{"formula": "Sr2Mg3Ga5", "sg": "C222", "xc": "DFT (r2SCAN)", "V/N [Å3/atom]": 23.0}
{"formula": "MgCu2", "sg": "P6/mmm", "case": "on the lattice of LaCu2", "xc": "DFT (PBEsol)", "Debye temperature from elastic constants [K]": 170.8, "experimental value": "unstrained MgCu2 (C15, Fd-3m): Debye temperature 332 K"}
{"formula": "Al₃AgPtRh", "sg": "P4mm", "xc": "DFT (PBEsol)", "formation energy per atom [eV per atom]": -0.70}
{"formula": "AgBaO₂", "sg": "P4₂/mmc", "xc": "DFT (r2SCAN)", "solar absorptance of a flat surface [%]": 70, "localized surface plasmon resonance quality factor −ε_1/ε_2 at 633 nm": 0.00, "reflectance R at λ = 633 nm [%]": 24, "visible light transmission (VLT) at 10 nm film thickness [%]": 66, "variation of reflectance R with polarisation at 633 nm [points]": 28, "mean interband contribution to Im ε between 800 and 2500 nm": 4.1}
{"formula": "Pd3P2S8", "sg": "P-3m1", "case": "sheet, 1 layer", "xc": "PBE+D3(BJ)", "cleavage energy [J/m2]": 0.43}
{"formula": "TiPbO₃", "sg": "P4mm", "xc": "r2SCAN0", "computed band gap E_g [eV]": 3.93}
{"formula": "Mo₂TaN₃", "sg": "P6̄2m", "xc": "MACE-MPA-0 (machine-learned potential)", "lowest zone-center optical phonon frequency (negative if imaginary) [1/cm]": 146.8}
{"formula": "AlScN₂", "sg": "P3m1", "case": "-1.5% biaxial strain in the (0001) plane", "xc": "DFT (PBEsol)", "K_0 [GPa]": 174}
{"formula": "CoRb₄O₂F₃", "sg": "P2₁", "xc": "DFT (r2SCAN)", "net magnetization [μB per atom]": 0.00}
{"formula": "RuThSi₃", "sg": "I4mm", "case": "(1 1 0) surface plane", "xc": "r2SCAN+rVV10", "WF [eV]": 4.19}
{"formula": "SrRh2P2", "sg": "I4/mmm", "xc": "r2SCAN, from the optical spectrum", "plasma frequency ω_p of the free electrons [eV]": 4.30}
{"formula": "Ba₂CO₆Te", "sg": "Pm", "xc": "DFT (r2SCAN)", "formation energy per atom [eV per atom]": -2.25}
{"formula": "Hg₃Mg₅", "sg": "P6₃/mcm", "xc": "r2SCAN, from the optical spectrum", "plasma frequency ω_p of the free electrons [eV]": 5.35}
{"formula": "Hg₃Th", "sg": "P6₃/mmc", "xc": "PBEsol with the coupling to phonons", "Sommerfeld coefficient [mJ/(mol K²)]": 6.76}
{"formula": "TiAlCN", "sg": "P3m1", "xc": "DFT (r2SCAN)", "formation energy per atom [eV per atom]": -0.97}
{"formula": "Ga₂NP", "sg": "R3m", "case": "neutral P interstitial, 28-atom cell, from the pure elements", "xc": "DFT (PBE)", "defect formation enthalpy ΔH_f [eV]": 1.74}
{"formula": "ilmenite SnCdO₃", "sg": "R3̄", "xc": "PET-OMAD-S (machine-learned potential)", "remark": "without LO-TO splitting", "highest phonon wavenumber at q = 0 (without LO–TO splitting) [1/cm]": 588}
{"formula": "NaCl-type GaTe", "xc": "DFT (r2SCAN)", "total EPC strength λ": 0.766, "average distance an electron travels between collisions at 300 K [nm]": 6.397}
{"formula": "Pb₂Ge₂Se₃Te₃", "sg": "Cm", "xc": "DFT (PBEsol)", "remark": "doubtful: it includes the strain energy of another functional's geometry", "formation energy per atom [eV per atom]": -0.15}
{"formula": "MoHf₂Li₁₀N₈", "sg": "P2₁/m", "xc": "r2SCAN, averaged at 300 K", "⟨m_h*⟩ [mₑ]": 0.72}
{"formula": "Pt₂HfCaSb₂", "sg": "P4̄m2", "xc": "optB86b-vdW", "theoretical density [g/cm³]": 10.44, "E_hull (compound itself excluded from the hull) [meV/atom]": -49}
{"formula": "ZnCuGe", "sg": "F4̄3m", "xc": "DFT (r2SCAN)", "theoretical density [g/cm³]": 7.18, "E_hull (compound itself excluded from the hull) [meV/atom]": 99, "cohesive energy (E_coh) [eV per atom]": 3.06, "D(E_F) [per eV per atom]": 0.28}
{"formula": "TlLiK₂F₆", "sg": "I4/m", "xc": "DFT (r2SCAN)", "net magnetization [μB per atom]": 0.00}
{"formula": "Ga₂Ba₃O₅Cl₂", "sg": "I4/mmm", "xc": "DFT (r2SCAN)", "theoretical density [g/cm³]": 5.69, "E_hull (compound itself excluded from the hull) [meV/atom]": 98, "cohesive energy (E_coh) [eV per atom]": 4.97}
{"formula": "SnO", "sg": "Pmc2₁", "xc": "r2SCAN+rVV10", "frequency of the lowest Γ-point optical mode [1/cm]": 49, "max. Gamma-point phonon frequency (incl. LO/TO splitting) [1/cm]": 625}
{"formula": "Ca₃NSb", "sg": "Pm3̄m", "case": "+0.8% uniaxial strain along [001]", "xc": "DFT (PBEsol)", "CBM effective mass [mₑ]": 0.14}
{"formula": "Y2RuGe2", "sg": "C2/m", "case": "wavelength: 633, thickness: 10", "xc": "DFT (r2SCAN)", "spectrally averaged (400–700 nm) volume-normalised absorption of a small nanosphere in water [μm² per μm³]": 13.7, "spectrally averaged (700–1350 nm) volume-normalised absorption of a small nanosphere in water [μm² per μm³]": 5.6, "mean interband contribution to Im ε between 800 and 2500 nm": 25.9}
{"formula": "Heusler SnNi₂Sc", "sg": "Fm3̄m", "xc": "DFT (r2SCAN)", "formation energy per atom [eV per atom]": -0.53}
{"formula": "LaRhGe3", "sg": "I4mm", "xc": "DFT (PBEsol)", "ρ_0 × λ (∥ c) [10⁻¹⁶ Ω m²]": 18.59}
{"formula": "pyrochlore Ta₂Cd₂O₇", "xc": "r2SCAN+rVV10", "formation energy per atom [eV per atom]": -2.54}
{"formula": "AgBa₂Sb", "sg": "Fm3̄m", "xc": "hybrid DFT (HSE06)", "computed band gap E_g [eV]": 0.50}
{"formula": "rock-salt CaS", "case": "+2% uniaxial strain along [001], other dimensions held", "xc": "PBE0@PBE", "computed minimum direct band gap [eV]": 5.118, "experimental value": "unstrained CaS (Fm-3m): smallest direct gap 5.34 eV"}